DFT results

r2SCAN run on IrLi (space group P6̄m2) finished: average volume per atom = 13.2 Å³/atom [lab value: volume 13.36 Å³/atom (diffraction)]
r2SCAN+rVV10 run on bcc Mo(100) on top of cubic In₂O₃(100) finished: shortest film–substrate distance = 1.94 angstrom
r2SCAN run on PtRh (space group P4/mmm) finished: Rh 4d partial density of states at the Fermi level per eV per Rh atom = 1.86, Pt 5d partial density of states at the Fermi level per eV per Pt atom = 1.41
PET-OMat-S+D3(BJ) (machine-learned potential) run on NaScS2 (space group P-3m1) finished: wavenumber of the lowest-lying optical phonon at the Brillouin zone centre (negative if imaginary) = 130.5 1/cm, mean κ_lat (T = 300 K) = 7.105 W/(m·K), 300 K lattice thermal conductivity (LTC) transverse to the c axis = 8.904 W/(m·K), lattice thermal conductivity in the c direction at room temperature = 3.506 W/(m·K), directionally averaged lattice thermal conductivity at room temperature without isotope scattering = 7.130 W/(m·K)
r2SCAN run on Cs₂Ni₃S₄ (space group Fmmm) finished: shear modulus G = 9.2 GPa, Young's modulus E = 24.5 GPa, Poisson ratio = 0.34, mass per unit volume = 4.28 g/cm3, bulk modulus of elasticity = 18.9 GPa, universal anisotropy = 17
r2SCAN+rVV10 with HSE06 band edges run on SrCa8As6 (space group R-3), Sr vacancy, in the growth that favours it most finished: formation energy for E_F in the middle of the band gap = 0.59 eV
HSE06 run on CdS₂Sn (space group P6₃mc) finished: average volume per atom = 26.7 Å³/atom
r2SCAN run on Cr₅PbS₈ (space group C2/m) finished: Cr-projected spin moment magnitude from a calculation with spin-orbit coupling = 2.70 μ_B
r2SCAN + spin-orbit coupling run on Ba2BiScO6 (space group Fm-3m), holes finished: 300 K Seebeck coefficient when doped to 1e+18 carriers per cubic centimeter = 741 μV K⁻¹, 300 K Seebeck coefficient when doped to 1e+19 carriers per cubic centimeter = 543 μV K⁻¹, 300 K Seebeck coefficient when doped to 1e+20 carriers per cubic centimeter = 346 μV K⁻¹, 300 K Seebeck coefficient when doped to 1e+21 carriers per cubic centimeter = 158 μV K⁻¹
r2SCAN with HSE06 band edges run on Ag₂P₃ (space group C2/m), Si substituting for P (Si(P)), Wyckoff site 4i, x = 0.32, y = 0, z = 0.03 finished: (0/−) charge transition level above the VBM = 0.03 eV, (0/−) charge transition level below the CBM = 0.99 eV
HSE06 + spin-orbit coupling run on Ag₃Ga₃Se₈Si (space group P4̄), free carriers (electrons) finished: 900 K Seebeck coefficient when doped to 1e+18 carriers per cubic centimeter = -415 μV K⁻¹, 900 K Seebeck coefficient when doped to 1e+19 carriers per cubic centimeter = -224 μV K⁻¹, 900 K Seebeck coefficient when doped to 1e+20 carriers per cubic centimeter = -81 μV K⁻¹
r2SCAN run on calcite-type AlBO3 (space group R-3c) finished: temperature coefficient of the band gap at room temperature = -0.48 meV/K, zero-point renormalisation (ZPR) of E_g = -779 meV, band gap renormalization at room temperature = -834 meV, thermal shift of the energy gap on going from 0 to 300 K = -55 meV, mean ε_∞ = 3.00
r2SCAN run on MnO₆PdRh (space group P3̄1c) finished: mean Bader effective charge Q_B of Mn = 1.99 e, mean Bader effective charge Q_B of Pd = 1.54 e, mean Bader effective charge Q_B of Rh = 1.69 e, mean Bader effective charge Q_B of O = -0.87 e
r2SCAN+rVV10 run on FrLiPo (space group P4/nmm), at 300 K finished: lattice thermal conductivity κ_L in the a direction = 1.0 W/(m·K), lattice thermal conductivity κ_l in the b direction = 1.0 W/(m·K), lattice thermal conductivity κ_l in the c direction = 0.49 W/(m·K)
r2SCAN run on La8Zn2In (space group C2/m) finished: real part of the dielectric constant at a wavelength of 633 nm = -11, optical dielectric constant (imaginary part, 633 nm) = 23
r2SCAN run on glassy titanium tantalum oxide (Ti₀.₅₆Ta₀.₄₄O₂.₂₂) (remark: a learned potential made the glass) finished: static dielectric constant = 25.118